Calculated properties

We ran r²SCAN+rVV10 on Sc5Sb4S (R-3m) and found that its bulk modulus is 77 GPa.

We ran r²SCAN on kesterite Cu₂ZnSiTe₄ and found that its bulk modulus is 56 GPa.

When Y4PSe2 (R-3m) is calculated with r²SCAN+rVV10, the bulk modulus is 74 GPa.

We ran r²SCAN on RhSbSe (No. 198) and found that its bulk modulus is 123 GPa.

When MgAl₁₀O₁₆ (No. 10) is calculated with r²SCAN, the bulk modulus is 214 GPa.

When PtSe4 (P21/c) is calculated with r²SCAN+rVV10, the bulk modulus is 38 GPa.

When PaBC (Cmcm) is calculated with r²SCAN, the bulk modulus is 218 GPa.

We ran r²SCAN on Hf₃TiAs₂P₂ (No. 156) and found that its bulk modulus is 141 GPa.

When Tl3SbS3 (R3m) is calculated with r²SCAN+rVV10, the bulk modulus is 25 GPa.

When Ti₂₉TaN₃₁ (No. 156) is calculated with r²SCAN, the bulk modulus is 295 GPa.

When zirconium tungstate (No. 15) is calculated with r²SCAN+rVV10, the bulk modulus is 112 GPa. In the lab, ZrW2O8 (alpha, cubic, P213) shows a bulk modulus of 75.5 GPa (single crystal, 300 K, pulse-echo ultrasound).

We ran r²SCAN+U on ferric iodate (No. 173) and found that its bulk modulus is 34 GPa. Experimentally, it has a bulk modulus of 55 GPa (synchrotron powder X-ray diffraction).